Simulation summary

compound & symmetry & system & expt. & functional & remark & mean atomic volume [A^3/atom] \\
\hline
Cd1 K1 Nd1 Te3 & No. 63 & - & - & HSE06+D3 & - & 32.9 \\
P1 S2 Sc3 & No. 12 & - & - & BEEF-vdW & - & 18.3 \\
InAlPSb & Pmm2 & - & - & PBEsol & - & 26.8 \\
Cu1 In1 Te2 & No. 26 & - & Cu1 In1 Te2 (I-42d): volume = 29.33 Å³/atom (diffraction) & r2SCAN+rVV10 & - & 29.8 \\
Bi1.467Ga0.533Te3 & R-3m & random alloy & - & r2SCAN+rVV10 & The cell didn't keep the structure that is given, since its atoms moved up to 1.1 Å from their sites, so its values are those of a distorted form & 34.4 \\
Nb2 V1 W1 & No. 225 & - & - & PBEsol & - & 15.9 \\
Au1 Br2 Ca6 N3 & No. 164 & - & - & r²SCAN & - & 20.3 \\
Mo1 Se1 Te1 & No. 6 & -1.5% biaxial strain in the (001) plane & - & r2SCAN+D3(BJ) & - & 23.0 \\